Task: estimate the HSE06 hybrid DFT result for the (010) face of La2CoPtO6 (space group #14) (slab thickness = 8.7 Å).
Answer: maximum site-projected spin moment 2.941 μB

Task: estimate the r2SCAN meta-GGA result for La3Rh2Ge4 (space group #12).
Answer: average interband ε₂ between 800 and 2500 nm 31

Task: estimate the r2SCAN meta-GGA result for La2Au4Zn3Ga (space group #115).
Answer: volume-specific absorption cross-section σ_abs/V of a small sphere in H₂O (400–700 nm) 26 μm²/μm³ and volume-specific absorption cross-section σ_abs/V of a small sphere in H₂O (700–1350 nm) 4.2 μm²/μm³

Task: estimate the r2SCAN meta-GGA result for the (112) face of TiSn4O10 (space group #2) (terminated by 5 O, with Ti2Sn8O10 beneath, from the bulk band edges).
Answer: VBM depth below vacuum 7.8 eV

Q: What does r2SCAN+U+rVV10 give for PbCd2MnCl8 (space group #10)?
A: The magnitude of e²qQ/h at the Mn site is 18.6 MHz and the highest nuclear quadrupole resonance frequency of manganese is 5.46 MHz.

Task: estimate the GGA-PBEsol result for TiVMn3Sn (space group #156).
Answer: bulk modulus B_0 200 GPa

Task: estimate the GGA-PBEsol result for KBe2BO3F2 (space group #155) (-0.75% equibiaxial strain in (10-10)).
Answer: volume 12 Å³/atom
As measured, unstrained KBe2BO3F2 (R32) has a volume of 11.78 Å³/atom (diffraction).

Q: What does HSE06 hybrid DFT give for the (101) face of CoCuSn4 (space group #123) (slab thickness = 3.6 Å)?
A: The magnetization M is 0.3 μB/atom.

Q: What does r2SCAN+rVV10 give for NiTeSe2 (space group P21)?
A: The nickel electric field gradient (V_zz) is -11.3 ×10²¹ V/m², the nickel electric field gradient (EFG) asymmetry parameter is 0.06, the magnitude of e²qQ/h at the Ni site is 44.1 MHz, the highest nuclear quadrupole resonance frequency of nickel is 22.1 MHz, the tellurium electric field gradient (V_zz) is -60.3 ×10²¹ V/m² and the tellurium electric field gradient (EFG) asymmetry parameter is 0.25.

Task: estimate the r2SCAN+rVV10 with HSE06 band edges result for a tellurium-on-aluminum antisite defect in AgAl3As2Te2 (space group #115) (defect at 2f (0.5, 0.5, 0.28), synthesis conditions under which it forms most readily).
Answer: E_form (E_F at midgap) 1.76 eV

Task: estimate the DFT-LDA result for MnFe3PtNi (space group #6).
Answer: electronic density of states near the Fermi level (within about 0.2 eV) 1.392 states/eV per atom, spin polarization around the Fermi energy 15.97 % and maximum site-projected spin moment 2.339 μB

Q: What does r2SCAN meta-GGA give for a neutral Ge vacancy in YCoGe (space group Pnma) (Ge-rich)?
A: The formation energy without structural relaxation is 3.90 eV and the Δμ_tot is 0.7 μB.

Task: estimate the r2SCAN+SOC result for SrSn3Cl8 (space group #221).
Answer: band gap E_g including spin-orbit coupling (r2SCAN) 2.87 eV

Q: What does r2SCAN meta-GGA give for Sr2NiCuN (space group #123)?
A: The volume-specific absorption cross-section σ_abs/V of a small sphere in H₂O (400–700 nm) is 26 μm²/μm³ and the volume-specific absorption cross-section σ_abs/V of a small sphere in H₂O (700–1350 nm) is 8.1 μm²/μm³.

Q: What does r2SCAN meta-GGA give for the (10-10) face of Ca2PtZn6 (space group #164) (CaZn-terminated, with 2 Zn beneath)?
A: The surface energy γ is 0.8 J/m².

Q: What does r2SCAN with HSE06 band edges give for a manganese-on-gallium substitution in Lu3Ga5O12 garnet (crystallographic site 24d, x/a = 0.38, y/b = 0, z/c = 0.25)?
A: The transition level ε(3+/2+) measured down from the CBM is 4.84 eV, the transition level ε(2+/+) measured from the VBM is 1.91 eV, the transition level ε(2+/+) measured down from the CBM is 3.29 eV, the transition level ε(+/0) measured from the VBM is 2.62 eV and the transition level ε(+/0) measured down from the CBM is 2.58 eV.